We ran r2SCAN on Rb₃CmO₄ (P2/c, #13) and found that its O 2p orbital occupancy per atom is 4.9 and its DOS-weighted average of E − E_VBM over occupied O 2p states is -2.17 eV.
When Hf1 S2 Sn1 (R-3m, #166) is calculated with r2SCAN, the hafnium electric field gradient (Vzz) is -8.46 ×10²¹ V/m², the hafnium electric field gradient (EFG) asymmetry parameter is 0.00, the modulus of the hafnium nuclear quadrupole coupling e²Qq/h is 689 MHz, the highest pure quadrupole resonance frequency of hafnium is 148 MHz, the tin electric field gradient (Vzz) is 19.3 ×10²¹ V/m² and the tin electric field gradient (EFG) asymmetry parameter is 0.00.
When As2O5 (P212121) (at 300 K) is calculated with r2SCAN, the 50% thermal conductivity accumulation frequency is 84 cm-1 and the 90% thermal conductivity accumulation frequency is 207 cm-1.
When In2GeS4 (Pnma) is calculated with r²SCAN+SOC (remark: The undoped crystal's own electrons and holes change the coefficient by 10 μV/K or more up to 10¹⁸ per cm³ at 900 K, and the second set's often at heavier doping and lower temperature too. Those values hang on the gap, and on giving electrons and holes the same relaxation time. r2SCAN usually makes a gap too narrow. HSE06 gives these bands a gap of 1.30 eV), the undoped a-axis Seebeck coefficient at 600 K is -750 μV/K, the undoped a-axis Seebeck coefficient at 900 K is -566 μV/K, the intrinsic Seebeck coefficient along the b axis at 600 K is -249 μV/K, the intrinsic Seebeck coefficient along the b axis at 900 K is -146 μV/K, the intrinsic Seebeck coefficient along the c axis at 600 K is -538 μV/K and the intrinsic Seebeck coefficient along the c axis at 900 K is -448 μV/K.
When Hf1 O4 W1 (I4₁/amd, #141) (temperature: 300, mass of: Hf, mass: 12.0) is calculated with Boltzmann equation in r²SCAN+U, with Hf's mass set to 12 (remark: without scattering by spins), the average lattice thermal conductivity at 300 K (BTE, r2SCAN+U) with the atomic mass of one element changed is 16.24 W/m-K, the lattice thermal conductivity along the most conductive direction at 300 K from the Boltzmann transport equation (r2SCAN+U, atomic mass of one element changed) is 16.40 W/m-K, the r2SCAN+U BTE phonon thermal conductivity κph in the direction of poorest heat conduction at 300 K, with one element's atomic mass changed is 15.93 W/m-K, the ratio of κph in the most conductive direction to that in the least conductive at 300 K with one element assigned a different mass (BTE, r2SCAN with Hubbard U) is 1.03, the directionally averaged lattice thermal conductivity of the isotopically pure crystal at 300 K from the Boltzmann transport equation using r²SCAN+U, with an altered atomic mass for one element is 16.29 W/m-K and the a-axis lattice thermal conductivity at 300 K (BTE, r2SCAN+U, atomic mass of one element modified) is 16.40 W/m-K.
When CdInAsS (R3m) is calculated with r²SCAN+rVV10, the ΔE_hull is 20 meV/atom, the E_coh per atom is 3.08 eV/atom and the crystal density is 5.20 g/cm3.
We ran PET-OMat-S (machine-learned potential) on Cu5Pd3Sn3 (Cm) and found that its incompressibility is 114 GPa.
We ran r²SCAN shifted to the HSE06 gap on H7 Rb3 Ru1 (Fmm2, #42) and found that its static refractive index n(0) is 1.79, its high-frequency relative permittivity is 3.20, its index of refraction at 589 nm is 1.83, its birefringence in the long-wavelength limit is 0.022, its birefringence at 589 nm is 0.031 and its Abbe number is 28.
When LiAgZnSiSe4 (I-4) is calculated with r2SCAN (remark: without LO-TO splitting), the highest-frequency Γ mode without LO–TO splitting is 425 cm-1.
When zinc-blende BeS is calculated with B3LYP, the formation enthalpy is -1.30 eV/atom. Experimentally, BeS (F-43m) has a formation enthalpy of -233 kJ/mol (298 K, thermochemical tables).
We ran r²SCAN+U on Ag1 Co1 F8 Ni2 (Cmmm, #65) (at 300 K) and found that its median mean free path of heat-carrying phonons is 7.8 nm, its median speed of heat-carrying phonons is 2.5 km s⁻¹ and its median τph (heat carriers) is 3.4 ps.
When Ge1 Hf3 N2 (P6₃/mmc, #194) is calculated with r2SCAN, the average QTAIM charge of Hf is 1.71 e, the average QTAIM charge of Ge is -1.16 e and the average QTAIM charge of N is -1.98 e.
We ran HSE06 on BaZn2H6 (C2/m) and found that its theoretical lowest direct bandgap is 4.02 eV and its theoretical band gap including spin-orbit coupling is 3.16 eV.
We ran r²SCAN+rVV10 with HSE06 band edges on a Ga-site vacancy in As3 Ga2 In1 (Cc, #9) (site 4a at 0.5 0.25 -0.0) and found that its (+/3−) charge transition level above the VBM is 0.60 eV and its (+/3−) charge transition level below the CBM is 0.41 eV.
We ran r²SCAN+D3(BJ) on Cu1 F1 Se1 Sr1 (P4/nmm, #129) and found that its CBM effective mass is 0.29 mₑ.
When SrCd6Zn4 (P-6m2) is calculated with r2SCAN, the incompressibility is 58 GPa.
We ran HSE06 on Ca1 In4 La1 (Imm2, #44) (-3% uniaxial strain along [100], other dimensions held) and found that its electronic density of states near the Fermi level (within about 0.2 eV) is 0.428 states/eV per atom, its ΔE vs. the undeformed cell is 7.813 meV/atom and its σ_uniaxial (tensile > 0) is -3.121 GPa.
We ran r2SCAN on Hf1 Li2 S3 (C2/m, #12) and found that its Pugh's ductility index (B/G) is 1.46, its compressional wave velocity is 4.69 km s⁻¹, its transverse elastic wave velocity vt is 2.81 km s⁻¹, its average speed of sound is 3.11 km s⁻¹, its θ_Debye is 355 K and its minimum lattice thermal conductivity is 0.84 W/m-K.
When N5 Sc6 (C2/m, #12) is calculated with r2SCAN, the plasma frequency ωp is 3.00 eV, the vF,rms is 4.68 ×10⁵ m/s, the resistivity–mean free path product (ρλ) is 26.3 ×10⁻¹⁶ Ω m², the plasma frequency along the direction where it is lowest is 2.86 eV, the ωp,max is 3.24 eV and the ρλ along the most favorable axis is 22.4 ×10⁻¹⁶ Ω m².
When Ba4CuInBi4 (Pnma) is calculated with r2SCAN, the volume per atom is 39.4 Å3/atom.
When CaCO3 (P21) is calculated with r2SCAN (remark: has imaginary modes; without LO-TO splitting), the highest-frequency Γ mode without LO–TO splitting is 1498 cm-1. In the lab, CaCO3 (Pnma) shows a highest zone-centre phonon of 1575 cm⁻¹ (298 K, Raman spectroscopy).
When Cu4SiP8 (I41/a) is calculated with r2SCAN, the ΔE_hull is 8 meV/atom, the E_coh per atom is 3.82 eV/atom and the crystal density is 4.16 g/cm3.
When S1 Sn1 (P-1, #2) is calculated with r²SCAN and r²SCAN+rVV10, the highest polar LO phonon frequency is 292 cm-1.
We ran HSE06 on the Zn 2p3/2 core level of ordered ZnTe₀.₁₂₅Se₀.₈₇₅ (F-43m, #216) and found that its BE relative to the VBM is 1018.38 eV.
We ran r²SCAN+rVV10 on amorphous silicon aluminum oxynitride (Al/(Si+Al) = 0.16, N/(N+O) = 0.1) (remark: a learned potential made the glass) and found that its mass per unit volume is 2.385 g/cm3, its E is 84.928 GPa, its average cation CN is 4.005, its avg. bond length is 1.657 Å and its energy of formation ΔEf is -2.755 eV/atom.
When Al2 Ga9 In3 (Immm, #71) is calculated with r2SCAN, the average QTAIM charge of In is 0.27 e, the average QTAIM charge of Ga is -0.25 e and the average QTAIM charge of Al is 0.74 e.
When CoSe2 (C2/m) is calculated with r2SCAN, the volume per atom is 17.2 Å3/atom. Experiment gives CoSe2 (Pa-3) a volume of 16.76 Å³/atom (diffraction).
We ran r²SCAN with HSE06 band edges on In on the S site in Ag1 In1 S2 (R-3m, #166) (in the growth that favours it most) (remark: further charges may be stable) and found that its formation energy (charge +3, Fermi level at VBM) is 0.40 eV, its formation energy (charge +2, Fermi level at VBM) is 1.21 eV, its formation energy (charge +1, Fermi level at VBM) is 2.08 eV and its formation energy (charge 0, Fermi level at VBM) is 2.98 eV.
When Hg7 S1 Te6 (R-3m, #166) is calculated with HSE06, the theoretical VBM–CBM gap is 0.00 eV.
When scheelite-type NdAsO₄ (at 300 K) is calculated with r2SCAN, the 50% thermal conductivity accumulation frequency is 69 cm-1 and the 90% thermal conductivity accumulation frequency is 185 cm-1.
We ran r²SCAN+rVV10 on At2 Ca1 Cl2 Cs2 (I4/mmm, #139) and found that its average QTAIM charge of Cs is 0.82 e, its average QTAIM charge of Ca is 1.56 e, its average QTAIM charge of At is -0.76 e and its average QTAIM charge of Cl is -0.84 e.
We ran r²SCAN+rVV10 on Au1 K1 Mg1 Te2 (Cmme, #67) and found that its Te 5p orbital occupancy per atom is 5.0 and its DOS-weighted average of E − E_VBM over occupied Te 5p states is -1.81 eV.